compound & symmetry & system & functional & remark & result & experimental value \\
\hline
CuP3O8 & C2/m & - & SevenNet-0+D3(BJ) (machine-learned potential) & doubtful: it relaxed to a cell whose proportions differ from the given one's by over 8% & volume 11.7 Å³/atom & - \\
Sn1 Tb1 Zn1 & P6₃/mmc, No. 194 & - & DFT (r2SCAN) & - & states at the Fermi level 0.15 per eV per atom & - \\
Br1 Cu1 I1 O2 Pb2 & Cm, No. 8 & - & hybrid DFT (HSE06) & - & computed band gap 1.47 eV & - \\
AgCu2PSe4 & I-42m & - & HSE06 + SOC & - & undoped Seebeck coefficient (600 K) -558 μV/K; undoped Seebeck coefficient (900 K) -312 μV/K & - \\
ScHf3V8 & Cm & - & DFT (r2SCAN) & - & states at the Fermi level 1.15 per eV per atom & - \\
Ag5 Zn3 & Cmmm, No. 65 & - & DFT (r2SCAN) & - & plasma frequency 8.39 eV; rms Fermi velocity 12.9 ×10⁵ m/s; resistivity times mean free path 9.36 ×10⁻¹⁶ Ω m²; lowest plasma frequency 7.67 eV; highest plasma frequency 9.04 eV; resistivity times mean free path along best axis 8.18 ×10⁻¹⁶ Ω m² & - \\
Ca1 Se1 Te1 Y1 & R3m, No. 160 & - & r2SCAN+rVV10 & - & elastic constant (C11) 108 GPa; elastic constant (C12) 29.0 GPa; elastic constant (C13) 44.0 GPa; elastic constant (C33) 94.9 GPa; elastic constant (C44) 52.1 GPa; elastic constant (C14) 19.9 GPa & - \\
Ti5Ta5P6 & Amm2 & - & DFT (r2SCAN) & - & volume 14.5 Å³/atom & - \\
Cu₂Sb (dicopper antimonide) & P4/nmm, No. 129 & - & r2SCAN+D3 & - & volume 15.7 Å³/atom & volume 16.28 Å³/atom (diffraction) \\
Co2 Fe3 Mn1 Ni2 & Amm2, No. 38 & at 15 GPa & DFT (PBEsol) & - & net moment 1.03 μB/atom & - \\
Ga7 La3 Pd4 & C2/m, No. 12 & - & DFT (r2SCAN) & - & electrons per atom (filled shells, La 5d) 2.2; band centre from the Fermi level (filled shells, La 5d) -2.65 eV; electrons per atom (filled shells, La 4f) 0.2; band centre from the Fermi level (filled shells, La 4f) -1.87 eV; electrons per atom (filled shells, Pd 4d) 9.2; band centre from the Fermi level (filled shells, Pd 4d) -3.46 eV & - \\
Cu3 W1 & I4/mmm, No. 139 & - & DFT (r2SCAN) & - & density of states within about 0.4 eV of the Fermi level 0.567 states/eV per atom & - \\
Ag1 F2 I1 O2 & Cmcm, No. 63 & - & r2SCAN+rVV10 shifted to the HSE06 gap & - & refractive index at 589 nm (along a) 1.88; refractive index at 589 nm (along b) 1.88; refractive index at 589 nm (along c) 2.02 & - \\
ordered Ba₀.₅Sr₀.₅ZnOSe & P3m1, No. 156 & N on the O site, site 1c at 2/3 1/3 0.93 & r2SCAN with HSE06 band edges & - & zero phonon line (hole capture at charge -1) 1.83 eV; relaxation energy (hole capture at charge -1) 0.52 eV; mean phonon energy (hole capture at charge -1) 31 meV; lower bound on the Huang Rhys factor (hole capture at charge -1) 16.5; classical barrier to nonradiative capture (hole capture at charge -1) 0.84 eV; emission peak if radiative (hole capture at charge -1) 1.32 eV & - \\
tetragonal copper(I) tetraiodomercurate(II) & - & +3% uniaxial strain along [001] & hybrid DFT (HSE06) & - & lowest optical phonon at the zone centre (negative if imaginary) 38.34 cm⁻¹ & - \\
potassium calcium fluoride fluoroperovskite & Pm3̄m, No. 221 & - & r2SCAN shifted to the HSE06 gap & - & onset of direct absorption at 10 per μm 9.40 eV; direct absorption at 589 nm 0.00 per μm; efficiency of an ideal solar cell 0.5 μm thick by direct absorption 0.0 % & - \\
ilmenite-type zinc metastannate & - & -3% biaxial strain in the (0001) plane & SevenNet-l3i5 (machine-learned potential) & - & energy relative to the unstrained cell 22.34 meV/atom; mean in-plane stress, positive in tension -10.24 GPa & - \\
Pnma PbCl₂ (100)/P6₃mc CdSe (101̄0) interface, coincidence cell 4 & - & - & r2SCAN+rVV10 & - & work of separation 0.443 J/m²; shortest distance across 2.65 Å; interface dipole 0.229 eV & - \\
In2 P4 Sn1 Zn1 & I4̄2m, No. 121 & - & PBEsol, with the gap widened to HSE06's & - & electronic permittivity with the gap widened to HSE06's 9.8; static permittivity with the gap widened to HSE06's 12.4 & - \\
Fr2AgI5 & Fmmm & - & r2SCAN+rVV10 & - & mean Bader charge (Fr) 0.83 e; mean Bader charge (Ag) 0.31 e; mean Bader charge (I) -0.39 e & - \\
Ca2 Mg1 P2 & Cmc2₁, No. 36 & - & DFT (r2SCAN) & - & largest Pockels coefficient 1.59 pm/V; largest n3r 30.0 pm/V; largest n3r over the permittivity along the field 2.08 pm/V & - \\
alpha-alumina & - & pair made of N on the O site and F on the O site & DFT (r2SCAN) & - & binding energy (positive if they attract) (F_O(+1) + N_O(+2) → F_O–N_O(+3)) -0.61 eV; binding energy (positive if they attract) (F_O(+1) + N_O(+1) → F_O–N_O(+2)) -0.38 eV; binding energy (positive if they attract) (F_O(+1) + N_O(0) → F_O–N_O(+1)) 0.16 eV; binding energy (positive if they attract) (F_O(+1) + N_O(-1) → F_O–N_O(0)) 0.74 eV; binding energy (positive if they attract) (F_O(-1) + N_O(-1) → F_O–N_O(-2)) -0.06 eV & - \\
Sr3P6O6N8 & P-3 & C on N's site, site 2d at 1/3 2/3 0.58 & r2SCAN with HSE06 band edges & further charges may be stable & unpaired electrons (charge 0) 1; unpaired electrons (charge -1) 0.00 & - \\
Hf2Ni2Ga & Cmmm & - & DFT (r2SCAN) & - & mean Bader charge (Hf) 1.49 e; mean Bader charge (Ni) -1.17 e; mean Bader charge (Ga) -0.65 e & - \\